Computed values

Measurements on unstrained BiU2N2 (I4/mmm) find a volume of 19.37 Å³/atom (diffraction).
Task: estimate the r²SCAN result for BiU2N2 (I4/mmm, no. 139) ((001)-plane biaxial strain: +1.6%).
Answer: volume 19.7 Å³/atom

Q: What does GGA-PBEsol give for substitutional bismuth on the antimony site in Zr5GeSb3 (P6_3/mcm, no. 193) (1 in every 12 substituted)?
A: The density of states within about 0.4 eV of the Fermi level is 0.477 states/eV per atom.

Task: estimate the r²SCAN result for Zr2NbIr9 (P4/mmm).
Answer: states at the Fermi level 0.50 per eV per atom

Q: What does r²SCAN+rVV10, against HSE06's band edges give for N on Se's site in BeInAl2AsSe4 (P1)?
A: The N's acceptor level above the valence-band top is 0.57 eV and the defect's deepest level, from the nearer band edge is 0.57 eV.

Task: estimate the r²SCAN result for a neutral vanadium vacancy in VK2FCl4 (P4/mmm, no. 123) (supercell size: 32 atoms, reference: pure elements).
Answer: defect formation energy 6.75 eV

Q: What does r²SCAN with spin–orbit coupling give for FeCrV4 (C2/m, no. 12)?
A: The orbital moments (spins along b, Cr) is -0.005 μB.

Q: What does r²SCAN with spin–orbit coupling give for Cd2OS (I-42d, no. 122) (remark: The undoped crystal's own electrons and holes change the coefficient by 10 μV/K or more up to 10¹⁸ per cm³ at 600 K and up to 10¹⁹ at 900 K, and the second set's often at heavier doping and lower temperature too. Those values, of which some even have their sign reversed, hang on the gap, and on giving electrons and holes the same relaxation time. r2SCAN usually makes a gap too narrow. HSE06 gives these bands a gap of 1.33 eV)?
A: The undoped Seebeck coefficient (a, 600 K) is -466 μV/K, the undoped Seebeck coefficient (a, 900 K) is -306 μV/K, the undoped Seebeck coefficient (c, 600 K) is -430 μV/K and the undoped Seebeck coefficient (c, 900 K) is -290 μV/K.

Q: What does B3LYP+SOC give for AlRbPH (P6_3mc, no. 186) (+3% (0001) biaxial strain, out-of-plane dimension fixed)?
A: The calculated band gap is 3.42 eV.

Task: estimate the r²SCAN with HSE06 band edges result for the sulfur self-interstitial in Ga2S3 (Imm2, no. 44) (optimal growth conditions for forming the defect) (remark: further charges may be stable).
Answer: formation energy with Fermi level in mid gap 1.61 eV

Q: What does HSE give for Tl4AgPu3S8 (R-3m)?
A: The calculated gap of one spin is 2.31 eV.

Q: What does HSE06 with spin–orbit coupling give for p-type carriers in V2SnCaO8 (C2/m, no. 12)?
A: The Seebeck coefficient at 300 K (doping 1e+18 per cm³) is 611 μV/K, the Seebeck coefficient at 300 K (doping 1e+19 per cm³) is 413 μV/K, the Seebeck coefficient at 300 K (doping 1e+20 per cm³) is 224 μV/K and the Seebeck coefficient at 300 K (doping 1e+21 per cm³) is 83 μV/K.

Q: What does r²SCAN give for Tl2Pd3Sr (P6/mmm, no. 191)?
A: The colour CIELAB (L*) is 82, the colour CIELAB (a*) is -4, the colour CIELAB (b*) is 7 and the colour CIELAB (C*) is 8.

Q: What does r²SCAN give for RhPtSrO6 (P312, no. 149)?
A: The gap slope with pressure is 0.4 meV/GPa, the calculated gap slope with log volume is -0.04 eV, the calculated least direct gap slope with log volume is -0.08 eV, the log moment slope with log volume is 0.19 and the hydrostatic bulk modulus is 94.4 GPa.

Q: What does r²SCAN+rVV10 give for SnBeSb2 (I-42d, no. 122)?
A: The rms displacement along one axis at 0 K (Be) is 0.070 Å, the rms displacement along one axis at 0 K (Sn) is 0.039 Å and the rms displacement along one axis at 0 K (Sb) is 0.039 Å.

Task: estimate the r²SCAN with HSE06 band edges result for a platinum interstitial defect in anatase TiO2 (I4_1/amd, no. 141) (remark: further charges may be stable).
Answer: transition level below conduction band (+5/+4) 3.20 eV, transition level above valence band (+4/+2) 1.81 eV and transition level below conduction band (+4/+2) 1.83 eV

Q: What does MACE-MPA-0 (machine-learned potential) give for In4RbKCs2O4 (P1, no. 1)?
A: The volume is 28.4 Å³/atom.